{"compound": "monoclinic Cs2Mg2KTlTe4", "space_group": "#8", "system": "+3% shear deformation between [100] and [010]", "method": "HSE06", "theoretical band-gap energy [eV]": 2.34}
{"compound": "Pnma BaCO3(001) on C2/c BiVO4(11-1)", "method": "r2SCAN+rVV10", "ideal work of separation [J/m²]": 0.800, "shortest interfacial contact distance [Å]": 2.64, "dipole potential step across the interface [eV]": -1.74}
{"compound": "Zr10CoPd10Pb9Bi", "space_group": "Pmm2", "system": "(001) surface", "method": "r²SCAN", "surface formation energy [J/m²]": 1.46}
{"compound": "perovskite CuSeO3", "space_group": "#62", "method": "r²SCAN", "remark": "without LO-TO splitting", "highest optical phonon frequency at Γ [cm⁻¹]": 813}
{"compound": "monoclinic ordered CaPtIn0.5Ga1.5", "space_group": "#8", "method": "r²SCAN", "interband part of Im ε(ω) at a photon energy of 0.5 eV": 44, "interband part of Im ε(ω) at a photon energy of 0.75 eV": 29, "interband part of Im ε(ω) at a photon energy of 1 eV": 28, "interband part of Im ε(ω) at a photon energy of 1.25 eV": 23, "interband part of Im ε(ω) at a photon energy of 1.5 eV": 20, "interband part of Im ε(ω) at a photon energy of 2 eV": 15}
{"compound": "cubic LuRh2(100) on orthorhombic Ta3N5(110)", "method": "r2SCAN+rVV10", "shortest interfacial contact distance [Å]": 2.15, "dipole potential step across the interface [eV]": -0.80}
{"compound": "orthorhombic Sr5In2P6", "space_group": "#55", "method": "r2SCAN and r2SCAN+rVV10", "static dielectric constant ε_0": 16.0}
{"compound": "monoclinic Ba2Ca3Si2N6", "space_group": "#12", "method": "an estimate of Ce³⁺'s light (PBEsol ΔSCF and a learned potential's force constants)", "estimated Ce³⁺ Stokes shift [eV]": 0.32, "estimated FWHM of each of the two Ce³⁺ emission bands at 300 K [meV]": 234}
{"compound": "triclinic C10H18O3", "space_group": "#2", "method": "HSE06", "theoretical band-gap energy [eV]": 6.76}
{"compound": "NaYPaS4", "space_group": "Imma", "method": "r2SCAN+rVV10", "formation enthalpy [eV per atom]": -1.98}
{"compound": "Ti3Al", "space_group": "P63/mmc", "system": "Rh substituting for Ti, 1 in 18", "method": "HSE06", "theoretical E_LUMO − E_HOMO [eV]": 0.000}
{"compound": "SrRuO3", "space_group": "C2221", "system": "neutral O vacancy, site 8c at 0.24 0.41 0.72, O-rich", "method": "r²SCAN", "formation energy without structural relaxation [eV]": 3.73, "total magnetic moment change ΔM [μB]": 0.4}
{"compound": "cubic LaPd3(100) on monoclinic AlNbO4(001)", "method": "r2SCAN+rVV10", "shortest interfacial contact distance [Å]": 2.25}
{"compound": "monoclinic Sc8PtGa2", "space_group": "#12", "method": "r²SCAN", "nearest-neighbour Sc–Pt distance [Å]": 2.73, "nearest-neighbour Sc–Ga distance [Å]": 2.80}
{"compound": "Ca2TiPd3Sb4", "space_group": "P-4m2", "method": "r²SCAN", "total magnetic moment per atom [Bohr magnetons per atom]": 0.00}
{"compound": "CaNi2Ge", "space_group": "Pmmn", "method": "r²SCAN", "zz component of the Ca electric-field-gradient tensor in its principal axis system [×10²¹ V/m²]": -3.75, "electric field gradient asymmetry η at the calcium nucleus": 0.15, "absolute value of the nuclear quadrupole coupling constant of calcium [MHz]": 3.70, "highest Ca NQR frequency [MHz]": 0.790, "zz component of the Ni electric-field-gradient tensor in its principal axis system [×10²¹ V/m²]": 4.40, "electric field gradient asymmetry η at the nickel nucleus": 0.34}
{"compound": "hexagonal Sc2CoNi3", "space_group": "#194", "method": "r²SCAN", "maximum spin moment within an atomic sphere [μB]": 1.68, "total energy of the lowest non-AM ordering minus that of the lowest AM ordering [meV per magnetic atom]": -64}
{"compound": "rhombohedral ordered FrI0.5Br0.5", "space_group": "#166", "method": "r2SCAN+rVV10 shifted to the HSE06 gap", "long-wavelength limit of the optical refractive index n_∞": 1.69, "ion-clamped dielectric constant": 2.87, "real refractive index (589 nm)": 1.73, "long-wavelength refractive-index anisotropy": 0.004, "Δn at 589 nm": 0.004, "Abbe number (ν_d)": 30}
{"compound": "tetragonal Pb2RuTaO6", "space_group": "#123", "method": "PBEsol+DMFT", "max. long-lived d moment (PM state) [μB]": 0.542, "largest unscreened (instantaneous) d-shell local moment [μB]": 1.347, "mass enhancement m*/m": 1.839}
{"compound": "orthorhombic Eu2Rh3Ga9", "space_group": "#63", "method": "r²SCAN", "5d orbital population per Eu atom (occupied states)": 2.1, "Eu 5d-band center vs. E_F (occupied states) [eV]": -3.10, "4f orbital population per Eu atom (occupied states)": 6.7, "Eu 4f-band center vs. E_F (occupied states) [eV]": -0.35, "4d orbital population per Rh atom (occupied states)": 8.3, "Rh 4d-band center vs. E_F (occupied states) [eV]": -2.67}
{"compound": "monoclinic Mn2VO5", "space_group": "#15", "system": "at T = 600 K", "method": "r2SCAN+U", "phonon frequency below which 50% of the heat is carried [cm⁻¹]": 82, "phonon frequency below which 90% of the heat is carried [cm⁻¹]": 351}
{"compound": "trigonal CaAg2S2", "space_group": "#164", "system": "conduction electrons", "method": "r2SCAN+SOC", "S at carrier concentration 1e+18 cm⁻³ and T = 900 K [μV/K]": -445, "S at carrier concentration 1e+19 cm⁻³ and T = 900 K [μV/K]": -254, "S at carrier concentration 1e+20 cm⁻³ and T = 900 K [μV/K]": -99}
{"compound": "MnCo", "space_group": "Pm-3m", "system": "+2.4% biaxial strain in the (110) plane", "method": "PBEsol", "lowest optical phonon frequency at Γ (imaginary shown as negative) [cm⁻¹]": 241.1}
{"compound": "Sr2ScGaSe5", "space_group": "Cmc21", "method": "r2SCAN+rVV10", "average volume of strontium atoms by Bader partitioning [Å³]": 19.1, "average volume of scandium atoms by Bader partitioning [Å³]": 10.9, "average volume of gallium atoms by Bader partitioning [Å³]": 14.0, "average volume of selenium atoms by Bader partitioning [Å³]": 33.4}
{"compound": "hexagonal LiSmGe", "space_group": "#189", "system": "conduction electrons", "method": "r2SCAN+SOC", "remark": "The undoped crystal's own electrons and holes change the coefficient by 10 μV/K or more up to 10¹⁹ per cm³ at 300 K, up to 10²⁰ at 600 K and up to 10²⁰ at 900 K, and the second set's often at heavier doping and lower temperature too. Those values hang on the overlap, and on giving electrons and holes the same relaxation time. r2SCAN can close a real gap. In the DFT code and without spin-orbit coupling, HSE06 gives these bands no gap", "S at carrier concentration 1e+18 cm⁻³ and T = 300 K [μV/K]": -60, "S at carrier concentration 1e+19 cm⁻³ and T = 300 K [μV/K]": -72, "S at carrier concentration 1e+20 cm⁻³ and T = 300 K [μV/K]": -52, "S at carrier concentration 1e+21 cm⁻³ and T = 300 K [μV/K]": -10}
{"compound": "tetragonal MnFe2ZnN", "space_group": "#123", "method": "rMS-RPBEl", "total magnetic moment per atom [Bohr magnetons per atom]": 1.55}
{"compound": "orthorhombic Hf6MoFe5", "space_group": "#65", "method": "r²SCAN", "saturation magnetization [T]": 0.12, "spin polarization at the Fermi level [%]": -54}
{"compound": "tetragonal Rb2ZnO2", "space_group": "#139", "method": "LDA", "elastic-constant Debye temperature T_D [K]": 165.9}
{"compound": "monoclinic La3NTe3", "space_group": "#12", "method": "r2SCAN+rVV10", "VB1–VB2 splitting [eV]": 0.46}
{"compound": "orthorhombic AgZn2F5", "space_group": "#63", "method": "r²SCAN", "formation enthalpy [eV per atom]": -2.21}
{"compound": "triclinic ZnGaAlSeTe3", "space_group": "#1", "method": "PBEsol", "cell volume per atom [A^3/atom]": 28.3}
{"compound": "trigonal Ba2PdPtO6", "space_group": "#164", "method": "r²SCAN", "hull distance [meV atom⁻¹]": 32, "cohesive energy per atom [eV per atom]": 4.76, "ρ_calc [g/cc]": 7.42, "heat of formation with spin-orbit effects included [eV per atom]": -1.678}